DFT results

* FeP₂O₇ [P2₁/m, no. 11]: r2SCAN+U Fe 3d electron count per atom (filled states) 5.6, barycentre of the filled part of the Fe 3d band referenced to the Fermi energy -5.63 eV, P 3p electron count per atom (filled states) 1.0, barycentre of the filled part of the P 3p band referenced to the Fermi energy -5.23 eV, O 2p electron count per atom (filled states) 5.0, barycentre of the filled part of the O 2p band referenced to the Fermi energy -2.94 eV
* Ge₂SiSe₄ [P2₁/c, no. 14]: r2SCAN+rVV10 root-mean-square displacement of Ge along one axis at 298 K 0.142 Å, root-mean-square displacement of Si along one axis at 298 K 0.115 Å, root-mean-square displacement of Se along one axis at 298 K 0.128 Å
* C₂H₁₄N₆O₆P₂Zn [Fdd2, no. 43]: r2SCAN+rVV10 theoretical band gap 5.54 eV
* beta-FeSe [P4/nmm, no. 129]: DFT-r2SCAN volume 22.3 Å^3/atom [observed: volume 19.68 Å³/atom (293 K, diffraction)]
* yttrium scandium phosphide (Y₂ScP₃) [P3̄m1, no. 164]: DFT-r2SCAN Y 4d electron count per atom (filled states) 2.0, Sc 3d electron count per atom (filled states) 1.7, P 3p electron count per atom (filled states) 4.0, barycentre of the filled part of the P 3p band referenced to the Fermi energy -2.31 eV
* Na2PbVCl8 [P2/m]: r2SCAN+U+rVV10 energy above the convex hull 62 meV/atom, D_calc 3.25 g/cm^3, formation enthalpy with spin-orbit coupling -1.477 eV atom⁻¹
* rubidium silver selenide (RbAg₃Se₂) [C2/m, no. 12]: DFT-r2SCAN minimum silver–selenium bond distance d_min 2.61 Å, minimum rubidium–selenium bond distance d_min 3.51 Å
* Ca₂P₆O₁₇ [P2₁, no. 4]: DFT-r2SCAN hole effective mass at 4 degrees from the crystallographic a direction 4.0 m_0, hole effective mass mh* at 4° from the (001) normal 14 m_0
* BaBiSbO6 [P-31c], F on O's site, in equilibrium with the phases into which the crystal would decompose: r2SCAN with HSE06 band edges (remark: further charges may be stable) E_f(q = +1, EF = E_VBM) -1.05 eV, E_f(q = -1, EF = E_VBM) 4.42 eV
* Mo₂FeCoIr₄ intermetallic [Pmmm, no. 47], (2,2) superlattice: DFT-PBEsol density of electronic states g(E) within roughly 0.4 eV on either side of the Fermi level 0.873 states/eV per atom
* Cr₃Ge deposited on InGaAs₂ (001): r2SCAN with HSE06 band edges (remark: this method failed its lab check) electron Schottky barrier -0.04 eV, hole Schottky barrier 0.56 eV
* CaScIn intermetallic [Pnma, no. 62]: DFT-r2SCAN imaginary part of the dielectric constant due to interband transitions at 0.5 eV 11, imaginary part of the dielectric constant due to interband transitions at 0.75 eV 36, imaginary part of the dielectric constant due to interband transitions at 1 eV 40, imaginary part of the dielectric constant due to interband transitions at 1.25 eV 37, imaginary part of the dielectric constant due to interband transitions at 1.5 eV 26, imaginary part of the dielectric constant due to interband transitions at 2 eV 20
* Sc2MnCdC [P4/mmm]: DFT-r2SCAN volume 16.8 Å^3/atom
* Hf2IrN2 [I4/mmm]: DFT-r2SCAN D_calc 15.59 g/cm^3, energy above the convex hull of competing phases 43 meV/atom, cohesive energy (E_coh) 7.50 eV atom⁻¹, DOS(EF) 0.28 per eV per atom
* Li3AlMo2O6(AsO4)2 [P-1], holes: r2SCAN with spin–orbit coupling S at carrier concentration 1e+18 cm⁻³ and T = 300 K 721 μV/K, S at carrier concentration 1e+19 cm⁻³ and T = 300 K 523 μV/K, S at carrier concentration 1e+20 cm⁻³ and T = 300 K 326 μV/K, S at carrier concentration 1e+21 cm⁻³ and T = 300 K 140 μV/K
* potassium thallium zinc fluoride (KTlZnF₄) [I4mm, no. 107]: DFT-r2SCAN energy above the convex hull 21 meV/atom, cohesive energy (E_coh) 3.67 eV atom⁻¹, D_calc 5.70 g/cm^3, formation enthalpy with spin-orbit coupling -2.515 eV atom⁻¹
* RaHBr [P4/nmm, no. 129]: r2SCAN with spin–orbit coupling r²SCAN energy gap with spin-orbit interaction 3.74 eV
* NbPtB [Cmcm], (110) surface, ending in Nb over Nb and, on the other side, ending in Pt over B: DFT-r2SCAN mean specific surface energy 2.98 J/m^2, half the trace of the mean surface stress tensor (tensile positive) 2.7 N/m
* TiIrZnAl intermetallic [F4̄3m, no. 216]: SCAN volume 14.0 Å^3/atom
* Y₂Cu₆Al intermetallic [P3̄m1, no. 164], (101̄0)-oriented surface, slab thickness = 13.9 Å: SOGGA (remark: doubtful: it includes the strain energy of another functional's geometry) γ_surf 1.49 J/m^2
* LaPd₄Pt intermetallic [Cmmm, no. 65]: DFT-r2SCAN volume 18.4 Å^3/atom
* Mo₅Cr₄ intermetallic [I4/mmm, no. 139]: DFT-r2SCAN Bader volume averaged over Mo sites 16.0 Å3, Bader volume averaged over Cr sites 12.6 Å3
* SrZr4Te8 [C2/m]: DFT-HSE06 theoretical band gap 0.00 eV
* ordered Hf₀.₅Zr₀.₅O₂ [Pc, no. 7], yttrium–yttrium complex (Y_Zr–Y_Hf), alloy with ordered site occupancy: DFT-HSE06 (remark: the host may rearrange around Y_Hf–Y_Zr(+2); the host may rearrange around Y_Hf(+1); the host may rearrange around Y_Zr(+1)) pair binding energy (Fermi level at the host's own trapped hole's level, energy cost of separating the pair) 0.62 eV